Simulation summary

1. YCuSnSeS2 (Cmcm): DFT-r2SCAN selenium 4p occupation number per atom 4.7, Se 4p-band center vs. VBM (occupied states) -2.94 eV, sulfur 3p occupation number per atom 4.7, S 3p-band center vs. VBM (occupied states) -3.05 eV
2. CuPbSSe2Y (Cmcm, No. 63): DFT-r2SCAN magnitude of e²qQ/h at the S site 9.81 MHz, highest nuclear quadrupole resonance frequency of sulfur 5.33 MHz
3. CaLu2O4 (Fd-3m, No. 227): DFT-PBEsol (remark: doubtful) hole effective mass (harmonic mean over directions) 1.667 m0
4. O8Ti3Zn2 (Pc, No. 7): DFT-r2SCAN modulus of elasticity in shear 79.6 GPa, modulus of elasticity 208 GPa
5. Br7SeTi3 (P3, No. 143): r2SCAN+U+rVV10 principal component of the electric field gradient at the titanium site 6.94 ×10²¹ V/m², electric field gradient asymmetry η at the titanium nucleus 0.35, magnitude of e²qQ/h at the Ti site 41.4 MHz, highest nuclear quadrupole resonance frequency of titanium 8.76 MHz, principal component of the electric field gradient at the selenium site -2.47 ×10²¹ V/m², electric field gradient asymmetry η at the selenium nucleus 0.00
6. Cl6NaTl2U (C2/m, No. 12): r2SCAN+U mean Na Bader volume 9.1 Å³, mean Tl Bader volume 34.8 Å³, mean U Bader volume 21.5 Å³, mean Cl Bader volume 34.4 Å³
7. Br6Cs2CuPu (C2/m, No. 12): r2SCAN+rVV10 Nv at 300 K 8.4e+20 cm^-3, energy separation to the next valence band of the same spin 0.21 eV, energy distance to the opposite-spin VBM 0.33 eV
8. F6HgRb3 (P21/c, No. 14): DFT-r2SCAN E_hull 0.0 meV atom⁻¹, E_coh 3.12 eV atom⁻¹, ρ_calc 4.61 g/cm³, E_form (SOC) -2.323 eV atom⁻¹
9. Cd3Mg2S4Te (I-4m2, No. 119), substitutional Al on the Mg site, defect formation energy minimized over growth conditions: r2SCAN+rVV10 with HSE06 band edges defect formation energy ΔHD,q (q = +1, EF = EV) -0.94 eV, defect formation energy ΔHD,q (q = 0, EF = EV) 0.79 eV
10. Ca3Ir2La2 (C2/m, No. 12): DFT-r2SCAN real part of the dielectric function at 633 nm 0.21, Im(ε) at 633 nm 12
11. Au2HfSe3 (C2/m, No. 12): SOGGA (remark: doubtful: it includes the strain energy of another functional's geometry) formation energy per atom -0.53 eV atom⁻¹
12. Fe4NiO8Zn (F-43m, No. 216): r2SCAN+U (remark: without LO-TO splitting) highest phonon wavenumber at q = 0 (without LO–TO splitting) 664 cm^-1
13. Ag2AlSe4Sn (I-4, No. 82): r2SCAN+rVV10 volume 26.9 Å^3/atom
14. Ag2SnY2 (P2/m, No. 10): optB86b-vdW calculated band gap Eg 0.00 eV
15. delafossite CuInO2 (R-3m, No. 166): PET-OMAD-S (machine-learned potential) κl,avg (300 K) 17.71 W/m·K, in-plane (⊥ c) lattice thermal conductivity at 300 K 13.91 W/m·K, c-axis lattice thermal conductivity at 300 K 25.32 W/m·K, directionally averaged lattice thermal conductivity at 300 K without isotope scattering 18.08 W/m·K
16. Pnnm InS(100)/Pnma YScO3(100) stack: r2SCAN+rVV10 work of separation (WoS) 0.592 J/m2, shortest distance across the interface 2.22 Å, interface dipole 1.22 eV
17. GeNi4O8Ti (F-43m, No. 216): r2SCAN+U formation energy per atom -1.85 eV atom⁻¹
18. K2CuP (Cmcm): r2SCAN+rVV10 maximum phonon frequency 375 cm^-1, frequency of the highest longitudinal optical (LO) mode at the Γ point 375 cm^-1, mean phonon frequency 146 cm^-1, Debye characteristic temperature from the first moment of the phonon spectrum 280 K, width of the widest forbidden frequency range between phonon bands 49 cm^-1, zero-point energy (ZPE) 27.2 meV atom⁻¹
19. C10H8ClMnN3O2 (P-1, No. 2): r2SCAN+rVV10 E_hull 225 meV atom⁻¹, E_coh 5.12 eV atom⁻¹, ρ_calc 1.85 g/cm³
20. ordered zinc-blende Si0.5Ge0.5, La_i diffusion, triply positive: RPA+ on r2SCAN's orbitals (remark: In r2SCAN, at the highest saddle, a mostly empty level lies below the host's valence edge, so the defect may not quite hold this charge there; At the highest saddle the closed shell isn't the lowest electronic state; r2SCAN's gap at that k-point is only 0.20 eV in one structure, and the RPA is unsure at small gaps) migration barrier in all three dimensions 1.11 eV
21. Ba2HfS2Se2 (I4/mmm, No. 139), Ba-site vacancy, defect formation energy minimized over growth conditions: r2SCAN+rVV10 with HSE06 band edges (remark: further charges may be stable) defect formation energy ΔHD,q (q = +4, EF = EV) -0.13 eV, defect formation energy ΔHD,q (q = +3, EF = EV) 0.04 eV, defect formation energy ΔHD,q (q = +2, EF = EV) 0.24 eV, defect formation energy ΔHD,q (q = 0, EF = EV) 2.49 eV, defect formation energy ΔHD,q (q = -2, EF = EV) 3.44 eV
22. C15 Ir2Sc: vdW-DF2 formation energy per atom -0.80 eV atom⁻¹; vs lab value: formation enthalpy = -0.6872 eV/atom (powder, direct synthesis calorimetry)
23. Cu3O4P (P-3m1, No. 164), (10-12) face, terminated by 2 Cu (out of Cu2O2), with O, 2 O (out of Cu2O2) and Cu beneath: DFT-r2SCAN surface energy per unit area 0.44 J/m2
24. MgGeN2 (I-42d): DFT-r2SCAN C11 257 GPa, C12 104 GPa, C13 141 GPa, C33 193 GPa, C44 146 GPa, C66 110 GPa
25. K2PaPuSe4 (P2/m, No. 10): r2SCAN+rVV10 Fermi-level DOS including spin-orbit effects 0.54 per eV per atom
26. Pb3Te6Tl2U (C2/m, No. 12): r2SCAN+rVV10 volume 35.0 Å^3/atom
27. RhRuZr2 (P4/mmm, No. 123): DFT-r2SCAN bare plasma frequency ωpl 5.05 eV, Fermi-surface rms average of vF 4.95 ×10⁵ m/s, ρ·λ 10.3 ×10⁻¹⁶ Ω m², minimum plasma frequency 5.03 eV, largest principal plasma frequency 5.09 eV, ρλ product along the best axis 9.98 ×10⁻¹⁶ Ω m²
28. MnRh5Zn2 (I4/mmm, No. 139): DFT-r2SCAN distance between the nearest rhodium and zinc atoms 2.62 Å, distance between the nearest manganese and rhodium atoms 2.66 Å, Rh–Rh nearest-neighbor distance 2.66 Å
29. ordered Ga0.5Al0.5Bi (R3m, No. 160): r2SCAN+rVV10 mean Ga Bader volume 23.0 Å³, mean Al Bader volume 13.2 Å³, mean Bi Bader volume 45.3 Å³
30. PRu6Sn5 (Immm, No. 71): DFT-PBEsol softest optical mode frequency at q = 0 (negative if unstable) -86.70 cm^-1
31. Se4Sn5 (P21/c, No. 14): r2SCAN+rVV10 formation energy per atom -0.33 eV atom⁻¹
32. NaCu2VSe4 (P-42m): r2SCAN+rVV10 energy separation between the two highest valence bands 0.39 eV